Calculated properties

Within DFT-PBEsol, monoclinic Cs2ZnSbH [P2_1/m] is found to have an elastic Debye temperature of 130.3 K.
Ba4Au2AsP [P2/m] was studied in DFT (r2SCAN), where its elastic Debye temperature equals 158.1 K.
monoclinic K2H2Te [C2/c] was studied in hybrid DFT (HSE06), where its elastic Debye temperature equals 154.8 K.
Within DFT-PBEsol, monoclinic K4ThO4 [C2/m] is found to have an elastic Debye temperature of 246.4 K.
monoclinic Hf3TiMo2C4N2 [C2] was studied in MACE-MPA-0 (machine-learned potential), where its elastic Debye temperature equals 565.4 K.
Within DFT-PBEsol, TiZnGa [P-6m2] is found to have an elastic Debye temperature of 476.6 K.
Within SevenNet-l3i5 (machine-learned potential), orthorhombic In2Al2GaSb4As [Imm2] is found to have an elastic Debye temperature of 198.6 K.
Ti2AuB2 [Cmmm] was studied in DFT-PBEsol, where its elastic Debye temperature equals 574.2 K.
NaZrPO5 [C2/c] was studied in DFT-PBEsol, where its elastic Debye temperature equals 378.0 K.
Within DFT (r2SCAN), tetragonal BaZrO3 [I4/mcm] (remark: doubtful: two programs disagree under PBEsol) is found to have an elastic Debye temperature of 528.9 K. As measured, BaZrO3 (Pm-3m) has a Debye temperature of 544 K (from elastic constants, ultrasonic pulse echo).
orthorhombic Sn2GeSi5 [Cmm2] was studied in PET-OMAD-S (machine-learned potential), where its elastic Debye temperature equals 338.6 K.
Within PET-OMAD-S (machine-learned potential), tetragonal LaY2AlN [P4/mmm] is found to have an elastic Debye temperature of 356.1 K.
Within Hartree-Fock, rhombohedral CsK2InCl6 [R-3] is found to have an elastic Debye temperature of 158.1 K.
orthorhombic PtZn2Al [Pmmn] was studied in DFT-PBEsol, where its elastic Debye temperature equals 291.9 K.
rhombohedral BaPdHgGa [R3m] was studied in hybrid DFT (HSE06), where its elastic Debye temperature equals 159.5 K.
Within DFT-PBEsol, Ra3Sr3Se2O4 [P-1] is found to have an elastic Debye temperature of 184.9 K.
Within DFT-PBEsol, trigonal MgZn5O6 [P-3m1] is found to have an elastic Debye temperature of 532.1 K.
Ti3NbCN3 [Pmm2] was studied in DFT-PBEsol, where its elastic Debye temperature equals 874.3 K.
ZrCuNi3Ga [R3m] was studied in PET-OMat-S (machine-learned potential), where its elastic Debye temperature equals 365.2 K.
Within DFT (LDA), Mg2ScSn [P4/mmm] is found to have an elastic Debye temperature of 400.4 K.
monoclinic Ta2W3CrN6 [C2/m] was studied in PET-OMat-S (machine-learned potential), where its elastic Debye temperature equals 594.0 K.
Within DFT-PBEsol, MgAgZn2 [I4/mmm] is found to have an elastic Debye temperature of 269.0 K.
Hf2CN4 [P-3m1] was studied in DFT-PBEsol, where its elastic Debye temperature equals 293.7 K.
Within DFT-PBEsol, orthorhombic ZrPtAu7 [Imm2] is found to have an elastic Debye temperature of 146.7 K.